Within r2SCAN+U, V₄Nb₂O₉ (P3̄c1) is found to have a site magnetic moment (max.) of 2.11 μ_B, a magnetization of 0.00 T and an E(lowest non-FM order) − E(FM) of -194 meV per magnetic atom.
PdFeAs (P4/nmm) was studied in PBEsol, where its site magnetic moment (max.) equals 1.05 μ_B, its magnetization equals 0.27 T, its magnitude of the spin polarization at the Fermi level equals 83 % and its E(lowest non-FM order) − E(FM) equals 6 meV per magnetic atom.
NiSr₄Ba (C2/c) was studied in r2SCAN, where its site magnetic moment (max.) equals 0.17 μ_B, its magnetization equals 0.01 T and its magnitude of the spin polarization at the Fermi level equals 17 %.
CoBa₂O₄ (Pnma) was studied in r2SCAN, where its site magnetic moment (max.) equals 2.90 μ_B, its magnetization equals 0.00 T and its E(lowest non-FM order) − E(FM) equals -19 meV per magnetic atom. When CoBa2O4 (monoclinic, P21/c) is measured, the ordered moment is 2.69 μB (single crystal, for Co, 5 K, single-crystal neutron diffraction).
CsMgMnSbO6 (P-1) was studied in PBEsol, where its site magnetic moment (max.) equals 2.38 μ_B, its magnetization equals 0.00 T and its E(lowest non-FM order) − E(FM) equals -7 meV per magnetic atom.
Within r2SCAN, TcAg₂Br₆ (P3̄1m) is found to have a site magnetic moment (max.) of 2.16 μ_B, a magnetization of 0.00 T and an E(lowest non-FM order) − E(FM) of -1 meV per magnetic atom.
CoFeTi₂Si (Cm) was studied in r2SCAN, where its site magnetic moment (max.) equals 2.34 μ_B, its magnetization equals 0.00 T, its magnitude of the spin polarization at the Fermi level equals 0.00 % and its E(lowest non-FM order) − E(FM) equals -6 meV per magnetic atom.
Within HSE06, Os₂MnO₆ (P4₂/mnm) (remark: the magnetic order is undecided) is found to have a site magnetic moment (max.) of 3.57 μ_B, a magnetization of 0.06 T and an E(lowest non-FM order) − E(FM) of -59 meV per magnetic atom.
zinc-blende CoO (F-43m) was studied in r2SCAN+U, where its site magnetic moment (max.) equals 2.44 μ_B, its magnetization equals 0.00 T and its E(lowest non-FM order) − E(FM) equals -90 meV per magnetic atom. Experiment gives CoO (Fm-3m) an ordered moment of 3.864 μB (for Co, 100 K, neutron powder diffraction).
Within r2SCAN, Co₈CrLaSi₄ (I4/mcm) (remark: the magnetic order is undecided) is found to have a site magnetic moment (max.) of 1.42 μ_B, a magnetization of 0.60 T, a magnitude of the spin polarization at the Fermi level of 43 % and an E(lowest non-FM order) − E(FM) of 2 meV per magnetic atom.
Within r2SCAN, Zr4MnCu (P4/mcc) is found to have a site magnetic moment (max.) of 3.07 μ_B, a magnetization of 0.00 T, a magnitude of the spin polarization at the Fermi level of 0.00 % and an E(lowest non-FM order) − E(FM) of -116 meV per magnetic atom.
Within r2SCAN, Sn₂Ti₆N (Fm3̄m) is found to have a site magnetic moment (max.) of 0.41 μ_B, a magnetization of 0.00 T, a magnitude of the spin polarization at the Fermi level of 0.00 % and an E(lowest non-FM order) − E(FM) of -11 meV per magnetic atom.
Within r2SCAN+U, Ti₂ZrO₅ (C2/c) is found to have a site magnetic moment (max.) of 0.65 μ_B, a magnetization of 0.00 T and an E(lowest non-FM order) − E(FM) of -2 meV per magnetic atom.
Within r2SCAN, Ca4Ir6O19 (I23) is found to have a site magnetic moment (max.) of 0.64 μ_B, a magnetization of 0.00 T, a magnitude of the spin polarization at the Fermi level of 0.00 % and an E(lowest non-FM order) − E(FM) of -31 meV per magnetic atom.
Within r2SCAN, Ti₇Ge (Pma2) (remark: the magnetic order is undecided) is found to have a site magnetic moment (max.) of 0.43 μ_B, a magnetization of 0.01 T, a magnitude of the spin polarization at the Fermi level of 6 % and an E(lowest non-FM order) − E(FM) of -1 meV per magnetic atom.
Within r2SCAN, CrMg₇Li₈Rb₈O₁₆ (P1) (remark: the magnetic order is undecided) is found to have a site magnetic moment (max.) of 2.78 μ_B, a magnetization of 0.08 T and an E(lowest non-FM order) − E(FM) of 0.0 meV per magnetic atom.
Within r2SCAN+rVV10, Hg₂Ti₄N (Fd3̄m) (remark: the magnetic order is undecided) is found to have a site magnetic moment (max.) of 0.23 μ_B, a magnetization of 0.00 T, a magnitude of the spin polarization at the Fermi level of 0.00 % and an E(lowest non-FM order) − E(FM) of -2 meV per magnetic atom.
Ag₄CaO₃ (P6₃/mmc) was studied in r2SCAN (remark: the magnetic order is undecided), where its site magnetic moment (max.) equals 0.23 μ_B, its magnetization equals 0.04 T, its magnitude of the spin polarization at the Fermi level equals 52 % and its E(lowest non-FM order) − E(FM) equals 0.0 meV per magnetic atom.
Within r2SCAN+U, V₂MgO₅ (Cmcm) is found to have a site magnetic moment (max.) of 0.70 μ_B, a magnetization of 0.00 T and an E(lowest non-FM order) − E(FM) of -3 meV per magnetic atom.
C36 Co₂Ta was studied in r2SCAN (remark: the magnetic order is undecided), where its site magnetic moment (max.) equals 1.63 μ_B, its magnetization equals 0.98 T, its magnitude of the spin polarization at the Fermi level equals 19 % and its E(lowest non-FM order) − E(FM) equals 3 meV per magnetic atom.
MnPd4 (I4/m) was studied in r2SCAN, where its site magnetic moment (max.) equals 4.21 μ_B, its magnetization equals 0.00 T, its magnitude of the spin polarization at the Fermi level equals 0.00 % and its E(lowest non-FM order) − E(FM) equals -38 meV per magnetic atom.
Within r2SCAN+U, sodium ferrite (NaFeO₂) (I4̄2d) is found to have a site magnetic moment (max.) of 3.70 μ_B, a magnetization of 0.00 T and an E(lowest non-FM order) − E(FM) of -281 meV per magnetic atom. In the lab, NaFeO2 (R-3m) shows a saturation moment per atom of 1.25 μB (in a saturating field, pulsed-field magnetization to 25 T). In the lab, NaFeO2 (β, Pna21) shows an ordered moment of 4.2 μB (for Fe, 290 K).
InV₂Ta (P4/mmm) was studied in r2SCAN, where its site magnetic moment (max.) equals 1.98 μ_B, its magnetization equals 0.00 T, its magnitude of the spin polarization at the Fermi level equals 0.00 % and its E(lowest non-FM order) − E(FM) equals -181 meV per magnetic atom.
Within r2SCAN, Al₅FeHf (P4/mmm) is found to have a site magnetic moment (max.) of 1.26 μ_B, a magnetization of 0.00 T, a magnitude of the spin polarization at the Fermi level of 0.00 % and an E(lowest non-FM order) − E(FM) of -37.1 meV per magnetic atom.
Ga₃Ho₄Ge (Pmm2) was studied in r2SCAN (remark: 4f moments left out; the magnetic order is undecided), where its site magnetic moment (max.) equals 0.09 μ_B, its magnetization equals 0.07 T, its magnitude of the spin polarization at the Fermi level equals 6 % and its E(lowest non-FM order) − E(FM) equals 6 meV per magnetic atom.
Ca3CuOsO6 (R-3c) was studied in r2SCAN+U, where its site magnetic moment (max.) equals 1.30 μ_B, its magnetization equals 0.00 T and its E(lowest non-FM order) − E(FM) equals -28 meV per magnetic atom.
Within r2SCAN+rVV10, fcc cobalt is found to have a site magnetic moment (max.) of 1.95 μ_B, a magnetization of 2.00 T, a magnitude of the spin polarization at the Fermi level of 59 % and an E(lowest non-FM order) − E(FM) of 271 meV per magnetic atom. In the lab, it shows a saturation magnetisation of 1.759 T (γ). In the lab, Co (cubic close-packed (fcc), nanocrystalline, Fm-3m) shows an ordered moment of 1.8 μB (film, 21.6 nm, for Co, 300 K, SQUID magnetometry).
Within r2SCAN, Al4Nb3O14 (P3) is found to have a site magnetic moment (max.) of 0.57 μ_B, a magnetization of 0.05 T and an E(lowest non-FM order) − E(FM) of 2 meV per magnetic atom.
Cu5O4F (P1) was studied in r2SCAN, where its site magnetic moment (max.) equals 0.61 μ_B and its E(lowest non-FM order) − E(FM) equals -46 meV per magnetic atom.
NiYBaO₄ (Pnma) was studied in HSE06 (remark: the magnetic order is undecided), where its site magnetic moment (max.) equals 1.61 μ_B and its magnetization equals 0.13 T.
Within r2SCAN, VAl3C3 (P63/mmc) is found to have a site magnetic moment (max.) of 1.45 μ_B, a magnetization of 0.00 T, a magnitude of the spin polarization at the Fermi level of 0.00 % and an E(lowest non-FM order) − E(FM) of -139 meV per magnetic atom.
Within r2SCAN, HoSc3Se (Pbcm) (remark: 4f moments left out; the magnetic order is undecided) is found to have a site magnetic moment (max.) of 0.46 μ_B, a magnetization of 0.13 T, a magnitude of the spin polarization at the Fermi level of 5 % and an E(lowest non-FM order) − E(FM) of 0.0 meV per magnetic atom.